Simulation summary

We ran r2SCAN+U on LiCaNiF6 (C2/c) and found that its ρ is 3.41 g/cm^3 and its energy relative to competing phases is 12 meV per atom.
We ran r²SCAN on Ge1 Sb1 Ti1 (P4/nmm) and found that its ρ is 7.13 g/cm^3, its energy relative to competing phases is -3 meV per atom, its cohesive energy is 4.15 eV/atom and its density of states at the Fermi energy is 0.41 per eV per atom.
We ran r2SCAN+rVV10 on I2 La1 Li1 (P3̄m1) and found that its ρ is 5.66 g/cm^3, its energy relative to competing phases is 40 meV per atom, its cohesive energy is 3.48 eV/atom and its density of states at the Fermi energy is 0.30 per eV per atom.
We ran r²SCAN on CsKFe4O7 (P63mc) and found that its ρ is 4.22 g/cm^3, its energy relative to competing phases is 38 meV per atom and its cohesive energy is 4.79 eV/atom.
We ran r2SCAN+rVV10 on Al1 Na1 S2 (P6₃mc) and found that its ρ is 2.23 g/cm^3, its energy relative to competing phases is 259 meV per atom and its cohesive energy is 3.91 eV/atom.
We ran r²SCAN on Au1 Si1 Tb1 (P6₃mc) and found that its ρ is 10.28 g/cm^3, its energy relative to competing phases is -20 meV per atom and its density of states at the Fermi energy is 0.42 per eV per atom.
When Bi1 K1 S2 (R3̄m) is calculated with r²SCAN, the ρ is 4.75 g/cm^3, the energy relative to competing phases is -68 meV per atom and the cohesive energy is 3.19 eV/atom.
We ran GGA-PBE on Fe1 Ru1 Sb1 (F4̄3m) and found that its ρ is 8.43 g/cm^3, its energy relative to competing phases is 201 meV per atom, its cohesive energy is 4.70 eV/atom and its density of states at the Fermi energy is 0.34 per eV per atom.
When beta-Y₂Si₂O₇ is calculated with r²SCAN, the ρ is 4.01 g/cm^3, the energy relative to competing phases is -23 meV per atom and the cohesive energy is 6.91 eV/atom. As measured, it has a density of 4.02 g/cm³ (β, theoretical (X-ray) density).
We ran r²SCAN on K2 O6 Os1 Ta1 (P4/mmm) and found that its ρ is 7.39 g/cm^3 and its cohesive energy is 5.67 eV/atom.
We ran r²SCAN on half-Heusler LiMgSb (F-43m) and found that its ρ is 3.48 g/cm^3, its energy relative to competing phases is -85 meV per atom and its cohesive energy is 2.65 eV/atom.
We ran GGA-PBEsol on fcc La and found that its ρ is 6.772 g/cm^3, its mean nearest-neighbour distance is 3.639 Å, its unit-cell parameter a is 5.146 Å and its mean distance between the lanthanum site and the 12 closest atoms is 3.639 Å. As measured, it has a density of 6.17 g/cm³ (β, 293 K) and a = 5.304 Å (X-ray powder diffraction).
We ran r2SCAN+D3 on Cu2 K1 S4 V1 (Ama2) and found that its ρ is 3.37 g/cm^3 and its energy relative to competing phases is -8 meV per atom.
When S3 Sn1 Zn1 (R3m) is calculated with r2SCAN+rVV10, the ρ is 4.32 g/cm^3, the energy relative to competing phases is 102 meV per atom and the cohesive energy is 3.48 eV/atom.
We ran r2SCAN+rVV10 on Ge1 Hg2 Se4 (I4̄) and found that its ρ is 7.09 g/cm^3, its energy relative to competing phases is -13 meV per atom and its cohesive energy is 2.62 eV/atom. In the lab, it shows a density of 7.231 g/cm³ (low-temperature tetragonal, calculated from lattice parameters, X-ray).
We ran r2SCAN+U on Ni3 O8 V2 (R3̄m) and found that its ρ is 4.86 g/cm^3. Experiment gives Ni3 O8 V2 (Cmce) a density of 4.86 g/cm³ (powder, X-ray density, X-ray and neutron diffraction).
When Nb2 O8 Ti1 W1 (Pmmm) is calculated with GGA-PBEsol, the ρ is 6.720 g/cm^3, the mean nearest-neighbour distance is 1.995 Å, the unit-cell parameter a is 2.874 Å, the cell parameter along the b axis is 6.797 Å, the length of lattice vector c is 6.899 Å and the mean distance between the titanium site and the 6 closest atoms is 2.010 Å.
When Li2PuO3 (Cmmm) is calculated with r²SCAN, the ρ is 6.84 g/cm^3, the energy relative to competing phases is 35 meV per atom and the cohesive energy is 5.23 eV/atom.
When Cu1 Ga1 Zn2 (Pnma) is calculated with r²SCAN, the ρ is 7.90 g/cm^3, the energy relative to competing phases is 73 meV per atom, the cohesive energy is 2.42 eV/atom and the density of states at the Fermi energy is 0.22 per eV per atom.
When TaNbN3 (Pnma) is calculated with r²SCAN, the ρ is 10.51 g/cm^3, the energy relative to competing phases is 65 meV per atom, the cohesive energy is 6.93 eV/atom and the density of states at the Fermi energy is 0.25 per eV per atom.
When ferberite (FeWO4) (P2/c) is calculated with r2SCAN+U, the ρ is 7.46 g/cm^3. Experimentally, it has a density of 7.521 g/cm³ (ferberite).
When N1 Si1 (Cmc2₁) is calculated with GGA-PBE, the ρ is 2.71 g/cm^3, the energy relative to competing phases is 118 meV per atom and the cohesive energy is 5.73 eV/atom. As measured, N1 Si1 (phase not stated) has a density of 3.17 g/cm³ (silicocyanogen, (Si2N2)x).
We ran r²SCAN on Mn4 Na3 P4 (P4mm) and found that its ρ is 3.15 g/cm^3, its energy relative to competing phases is 57 meV per atom, its cohesive energy is 3.33 eV/atom and its density of states at the Fermi energy is 0.32 per eV per atom.
When α-MoB₂ (P6/mmm) is calculated with r²SCAN, the ρ is 7.43 g/cm^3, the energy relative to competing phases is 176 meV per atom and the density of states at the Fermi energy is 0.49 per eV per atom. Experimentally, MoB2 (P6/mmm) has a density of 7.78 g/cm³ (AlB2 type, X-ray density).
When Ru2ZrSi (Fm-3m) is calculated with r²SCAN, the ρ is 9.06 g/cm^3 and the cohesive energy is 6.53 eV/atom.
We ran GGA-PBE on Al2 C3 U4 (P4/mmm) and found that its ρ is 11.24 g/cm^3, its energy relative to competing phases is 92 meV per atom, its cohesive energy is 6.24 eV/atom and its density of states at the Fermi energy is 2.13 per eV per atom.
When Co1 Li3 Mn1 O5 (C2/m) is calculated with r²SCAN, the ρ is 4.42 g/cm^3, the energy relative to competing phases is 17 meV per atom and the cohesive energy is 4.73 eV/atom.
When Mo2 S3 (P2₁/m) is calculated with r2SCAN+rVV10, the ρ is 5.81 g/cm^3, the energy relative to competing phases is 51 meV per atom, the cohesive energy is 5.09 eV/atom and the density of states at the Fermi energy is 0.34 per eV per atom. In experiments on it, the density is 5.9 g/cm³.
We ran HSE on Ge1 Li5 Mg2 (P4/mmm) and found that its ρ is 1.85 g/cm^3.
When F5 O1 Sb1 V1 (I4mm) is calculated with r2SCAN+U, the ρ is 2.66 g/cm^3 and the energy relative to competing phases is 96 meV per atom.
We ran r²SCAN on Li3 Ni2 Sc3 Sn3 (I4̄m2) and found that its ρ is 5.57 g/cm^3, its cohesive energy is 3.80 eV/atom and its density of states at the Fermi energy is 0.15 per eV per atom.
When F4 Rb1 Rh1 (I4/mcm) is calculated with r²SCAN, the ρ is 4.72 g/cm^3 and the cohesive energy is 3.87 eV/atom.